Calculated properties

crystal & space group & system & method & remark & result & expt. \\
\hline
Bi2VSbO8 & I-4 & at 10 GPa & AM05 & - & volume 12.5 Å³/atom & - \\
Sc4Ru5Al & P4/mmm & - & r2SCAN meta-GGA & - & colour CIELAB (L*) 68; colour CIELAB (a*) -1; colour CIELAB (b*) -5; colour CIELAB (C*) 5 & - \\
HfTiCo2Ir2Zn2 & P-4m2 & - & r2SCAN meta-GGA & - & field gradient Vzz (Ti) -0.31 ×10²¹ V/m²; field gradient's asymmetry (Ti) 0.89 & - \\
BSe & - & 2D slab, two monolayers in the same orientation, selenium above boron & PET-MAD-S 1.6+D3(BJ) (machine-learned potential) & - & binding energy of the two layers 0.343 J/m² & - \\
K2Pd3US6 & Fmmm & - & r2SCAN meta-GGA & - & electrons per atom (filled shells, K 3p) 6.0; band centre from the valence band top (filled shells, K 3p) -14.33 eV; electrons per atom (filled shells, Pd 4d) 8.8; band centre from the valence band top (filled shells, Pd 4d) -3.34 eV; electrons per atom (filled shells, U 6d) 2.5; electrons per atom (filled shells, U 5f) 2.8 & - \\
K2Cu3ZnF12 & R-3m & - & HSE06 hybrid DFT & - & calculated gap of one spin 2.05 eV & - \\
YbIn2P2 & R-3m & - & HSE06 hybrid DFT & - & calculated least direct gap 0.80 eV; calculated band gap with spin-orbit coupling 0.45 eV; calculated least direct gap with spin-orbit coupling 0.71 eV & - \\
Pd2Au2Zn3 & C2/m & - & r2SCAN meta-GGA & - & interband ε2 (3 eV) 8.3; interband ε2 (5 eV) 5.4 & - \\
HoGa3 & P63/mmc & - & r2SCAN meta-GGA & - & mean Bader basin volume (Ho) 16.2 Å³; mean Bader basin volume (Ga) 19.5 Å³ & - \\
AgAu5Ga2 & Immm & - & r2SCAN meta-GGA & - & reflectance (450 nm) 61 %; reflectance (550 nm) 70 %; reflectance (633 nm) 77 %; reflectance (650 nm) 78 % & - \\
Na3Mn(BO3)(PO4) & P21/m & - & r²SCAN+U & - & electron mass (along a) 13 m_e & - \\
BaYCuFeO5 & P4mm & - & r²SCAN+U & - & rms displacement along one axis at 298 K (Ba) 0.084 Å; rms displacement along one axis at 298 K (Y) 0.069 Å; rms displacement along one axis at 298 K (Cu) 0.071 Å; rms displacement along one axis at 298 K (Fe) 0.065 Å; rms displacement along one axis at 298 K (O) 0.085 Å & - \\
TeF6 & Im-3m & at 6 GPa & G0W0+BSE & - & binding energy of the lowest direct exciton 3.531 eV; energy of the lowest bright exciton 7.495 eV; refractive index at 589 nm with excitons 1.415 & - \\
Ga2AlB3 & P-1 & - & r2SCAN meta-GGA & - & volume 11.9 Å³/atom & - \\
amorphous Zr0.5Hf0.3La0.2O1.9 & - & - & r²SCAN+rVV10 & a learned potential made the glass & Cahill-Pohl minimum thermal conductivity at 300 K 0.90 W/(m K); Cahill-Pohl minimum thermal conductivity at high temperature 1.0 W/(m K); longitudinal speed of sound 5.10 km/s; transverse speed of sound 2.50 km/s & - \\
Th2NpN5 & C2/c & - & r²SCAN shifted to the HSE06 gap & - & refractive index at long wavelengths 2.96; electronic permittivity 8.75; refractive index at 589 nm 3.36; birefringence at long wavelengths 0.150; birefringence at 589 nm 0.064; onset of direct absorption at 1 per μm 1.92 eV & - \\
Ca3BiBr3 & Pm-3m & - & r²SCAN shifted to the HSE06 gap with spin–orbit coupling & - & refractive index at long wavelengths 2.20; electronic permittivity 4.85; refractive index at 589 nm 2.53; onset of direct absorption at 1 per μm 1.92 eV; calculated onset above band gap 0.01 eV; onset of direct absorption at 10 per μm 2.61 eV & - \\
Nb2V2CN3 & P2/m & - & r2SCAN meta-GGA & - & volume 9.8 Å³/atom & - \\
Tl3ZnCl5 & I4/mcm & - & r²SCAN+rVV10 & - & bulk modulus 24 GPa & - \\
La12Co6Sb & Im-3 & - & r2SCAN meta-GGA & - & mean Bader basin volume (La) 28.2 Å³; mean Bader basin volume (Co) 22.7 Å³; mean Bader basin volume (Sb) 48.8 Å³ & - \\
C10H16O5 & P1 & at 2 GPa & rVV10 & - & volume 7.3 Å³/atom & C10H16O5 (P1) at ambient pressure: volume = 8.60 Å³/atom (200 K, diffraction) \\
Ba2PdZn6Al & R-3m & - & r2SCAN meta-GGA & - & formation energy -0.31 eV/atom & - \\
Lu5Si3 & P63/mcm & - & r2SCAN meta-GGA & - & interband ε2 (3 eV) 13; interband ε2 (5 eV) 7.5 & - \\
MgAl2TiO6 & R3 & Mg-site vacancy & DD-RSH-CAM & - & transition level above valence band (-1/-2) 2.74 eV; transition level below conduction band (-1/-2) 4.31 eV & - \\
Cd3(TeO3)2Br2 & C2/m & - & r²SCAN+rVV10 & - & hole mass (along b) 1.1 m_e; hole mass (at 6° from [10−1]) 1.2 m_e; hole mass (at 10° from [101]) 2.2 m_e & - \\
Cs2Mn(SO4)2·6H2O & P21/c & - & r²SCAN+U & - & mean phonon frequency (Cs) 57 cm-1; mean phonon frequency (Mn) 175 cm-1; mean phonon frequency (H) 1700 cm-1; mean phonon frequency (S) 670 cm-1; mean phonon frequency (O) 441 cm-1 & - \\
ScInAlN3 & P-3m1 & - & DD-r²SCANH & - & calculated band gap 2.30 eV & - \\
BaZn3V2O8(OH)2 & R-3m & Al on Zn's site, in the growth that favours it most & r²SCAN with HSE06 band edges & further charges may be stable; By its imaginary polar vibration the perfect crystal would distort at 0 K, and these numbers are for the undistorted form & formation energy with Fermi level at valence band top (charge +1) -2.62 eV & - \\
monoclinic ZrO2 & - & Ca–Ti complex (Ca_Zr–Ti_Zr) & r2SCAN meta-GGA & the host may rearrange around Ca_Zr–Ti_Zr(0) & transition level above valence band (0/-2) 0.60 eV & - \\
KBiBeF6 & P21/m & - & r²SCAN shifted to the HSE06 gap & - & onset of direct absorption at 1 per μm 7.04 eV; calculated onset above band gap 0.11 eV; onset of direct absorption at 10 per μm 7.05 eV; direct absorption at 589 nm 0.00 per μm; efficiency of an ideal solar cell 0.5 μm thick by direct absorption 0.0 % & - \\
Rh2HfAl & I4/mmm & - & r2SCAN meta-GGA & - & reflectance (450 nm) 36 %; reflectance (550 nm) 44 %; reflectance (633 nm) 54 %; reflectance (650 nm) 56 % & - \\
Cr3Pt12Al & P4/mmm & - & PET-OMat-S (machine-learned potential) & - & lowest optical phonon at the zone centre (negative if imaginary) 43.89 cm⁻¹ & - \\